{"compound": "Na2Er2O(BO3)2", "space_group": "P2_1/c, no. 14", "system": "at 300 K", "method": "r²SCAN", "median mean free path (MFP) of heat-conducting phonons [nm]": 17, "median group velocity vg of the heat carriers [km s⁻¹]": 2.6, "median lifetime of the phonons responsible for heat conduction [ps]": 5.9}
{"compound": "BaZn2Si2", "space_group": "P-3m1", "method": "LDA", "calculated energy band gap [eV]": 0.00}
{"compound": "TaMoC", "space_group": "P4/nmm, no. 129", "system": "(100) face, TaMoC-terminated, with TaMoC beneath", "method": "r²SCAN", "work function φ [eV]": 3.86}
{"compound": "LaAu4Al", "space_group": "Cmmm", "method": "r²SCAN", "magnitude of e²qQ/h at the Al site [MHz]": 2.03, "highest Al NQR frequency [MHz]": 0.543}
{"compound": "amorphous Zr92Hf8 oxide", "method": "r2SCAN+rVV10", "remark": "a learned potential made the glass", "mass density (ρ) [g/cm3]": 5.830, "modulus of elasticity in tension [GPa]": 147.420, "mean number of nearest neighbours around a cation": 6.550, "average bond length d_avg [Å]": 2.135, "formation energy E_f [eV per atom]": -3.664}
{"compound": "Co3Ni", "space_group": "P4/mmm, no. 123", "method": "r²SCAN", "width of the photon-energy range with hyperbolic dispersion [eV]": 0.00, "absorptive part ε2 of the interband dielectric function averaged from 800 to 2500 nm": 40}
{"compound": "Sr3VRuO7", "space_group": "I4/mmm, no. 139", "system": "random alloy", "method": "r2SCAN+U", "mean absolute spin magnetic moment within Ru atomic spheres [μ_B]": 0.98, "mean absolute spin magnetic moment within V atomic spheres [μ_B]": 0.82, "mean absolute spin magnetic moment within O atomic spheres [μ_B]": 0.06}
{"compound": "TiW2CN2", "space_group": "P3m1, no. 156", "method": "LAK", "electronic density of states near the Fermi level (within about 0.2 eV) [states/eV per atom]": 0.351}
{"compound": "TlPdSe", "space_group": "C2/m, no. 12", "method": "r2SCAN+rVV10", "E_form [eV per atom]": -0.38}
{"compound": "Sr2SnO4", "space_group": "P4_2/ncm, no. 138", "method": "r2SCAN+rVV10", "calculated density [g/cm3]": 5.77, "ΔE vs. competing phases [meV/atom]": -9, "cohesive energy of the solid [eV per atom]": 5.40}
{"compound": "LiTlNd2Mo4O16", "space_group": "C2/c, no. 15", "system": "V_{O}, site 8f at 0.23 0.16 0.87, in the growth that favours it most", "method": "r2SCAN with HSE06 band edges", "formation energy E_f of the defect with charge +2 for a Fermi level at the top of the valence band [eV]": -3.05, "formation energy E_f of the defect with charge +1 for a Fermi level at the top of the valence band [eV]": -1.14, "formation energy E_f of the defect with charge 0 for a Fermi level at the top of the valence band [eV]": 1.64, "formation energy E_f of the defect with charge -1 for a Fermi level at the top of the valence band [eV]": 4.84}
{"compound": "EuTeO4", "space_group": "P2, no. 3", "method": "r²SCAN", "calculated energy band gap [eV]": 0.00}
{"compound": "KCuZrTeS2", "space_group": "Cmcm, no. 63", "method": "r2SCAN+rVV10", "E_form [eV per atom]": -1.28}
{"compound": "MnZrF6·5H2O", "space_group": "C2", "method": "r2SCAN+U+rVV10", "calculated Eg of the non-polar reference phase [eV]": 4.04}
{"compound": "YRhPtAu", "space_group": "Pmmm", "method": "WC+SOC", "calculated energy band gap [eV]": 0.00}
{"compound": "K2NaPaSe4", "space_group": "P2/m, no. 10", "method": "r2SCAN+rVV10 shifted to the HSE06 gap", "n∞": 2.25, "optical dielectric constant": 5.05, "index of refraction at 589 nm": 2.44, "Δn (long-wavelength limit)": 0.245, "birefringence Δn at 589 nm": 0.331, "direct-transition absorption onset at α = 1 × 10⁴ cm⁻¹ [eV]": 2.58}
{"compound": "AgBi", "space_group": "P6_3/mmc, no. 194", "method": "r2SCAN+rVV10", "magnetic moment per atom [μ_B/atom]": 0.00}
{"compound": "Ti3SnO8", "space_group": "P2, no. 3", "system": "+1.5% uniaxial strain along [100]", "method": "r²SCAN", "average electron effective mass [m₀]": 1.62}
{"compound": "CuAuGa2S4", "space_group": "I-4, no. 82", "system": "electrons", "method": "r2SCAN + spin-orbit coupling", "remark": "The undoped crystal's own electrons and holes change the coefficient by 10 μV/K or more up to 10¹⁸ per cm³ at 900 K, and the second set's often at heavier doping and lower temperature too. Those values hang on the gap, and on giving electrons and holes the same relaxation time. r2SCAN usually makes a gap too narrow. HSE06 gives these bands a gap of 1.59 eV", "maximum PF/τ at 300 K [×10¹⁰ W/(m K² s)]": 1.4, "maximum PF/τ at 600 K [×10¹⁰ W/(m K² s)]": 3.9, "maximum PF/τ at 900 K [×10¹⁰ W/(m K² s)]": 7.1}
{"compound": "Pb4Sn2TaAsO13", "space_group": "Pmn2_1, no. 31", "system": "(110) face", "method": "r²SCAN", "surface energy per unit area [J m⁻²]": 0.76}
{"compound": "Cs3AuTe2", "space_group": "R-3c", "method": "r2SCAN+rVV10", "mean net atomic charge of Cs from Bader analysis [e]": 0.77, "mean net atomic charge of Au from Bader analysis [e]": -0.48, "mean net atomic charge of Te from Bader analysis [e]": -0.91}
{"compound": "BaPdZnSn2", "space_group": "P4/nmm, no. 129", "method": "r²SCAN", "color coordinate L*": 73, "CIE a*": 5, "b* value": 1, "chroma in the CIE L*a*b* colour space": 5}
{"compound": "Zr2Zn2InAl", "space_group": "P-6m2", "method": "r²SCAN", "electronic DOS at the Fermi energy [per eV per atom]": 0.34}
{"compound": "Zr4CN", "space_group": "Cmmm, no. 65", "system": "+1% biaxial strain in the (010) plane", "method": "HSEsol", "lowest zone-center optical phonon frequency (negative if imaginary) [cm^-1]": 78.70}
{"compound": "Mo2Co21B6", "space_group": "Fm-3m", "method": "r²SCAN", "per-axis rms displacement of Mo atoms from equilibrium at 298 K [Å]": 0.059, "per-axis rms displacement of Co atoms from equilibrium at 298 K [Å]": 0.060, "per-axis rms displacement of B atoms from equilibrium at 298 K [Å]": 0.069}
{"compound": "La2NiGe", "space_group": "P2_1/m, no. 11", "method": "r²SCAN", "mean atomic volume [Å³ per atom]": 25.6}
{"compound": "La3Pd5", "space_group": "P-62m, no. 189", "method": "r²SCAN", "E_form [eV per atom]": -0.87}
{"compound": "Y4Zn2SnSiN8", "space_group": "Cm, no. 8", "method": "PET-OMat-S+D3(BJ) (machine-learned potential)", "E_form [eV per atom]": -0.96}
{"compound": "wurtz-kesterite Cu2ZnSiS4", "system": "+1.2% biaxial strain in the (100) plane", "method": "GGA-PBEsol", "mean atomic volume [Å³ per atom]": 17.8, "experimental value": "unstrained Cu2ZnSiS4 (Pmn21): volume = 18.26 Å³/atom (296 K, diffraction)"}
{"compound": "InB4P2Sb3", "space_group": "R3m, no. 160", "system": "at 4 GPa", "method": "GGA-PBEsol", "electronic density of states near the Fermi level (within about 0.2 eV) [states/eV per atom]": 0.109}
{"compound": "LiSbF6", "space_group": "R-3, no. 148", "system": "S_{F}", "method": "r2SCAN with HSE06 band edges", "remark": "further charges may be stable", "no-phonon line energy for hole trapping by the defect in charge state -1 [eV]": 5.92, "Franck-Condon shift dFC for capture of a hole by a center of charge -1 [eV]": 1.29, "mean energy of the phonons coupled to hole capture by a centre of charge -1 [meV]": 53, "lower bound to the Huang-Rhys S factor for hole capture at a centre in charge state -1": 24.3, "classical hole capture barrier (q = -1) [eV]": 4.14, "emission peak energy for radiative hole capture in charge state -1 [eV]": 4.63}
{"compound": "BaAg2Te2", "space_group": "Pnma, no. 62", "method": "HSE06", "calculated energy band gap [eV]": 1.47}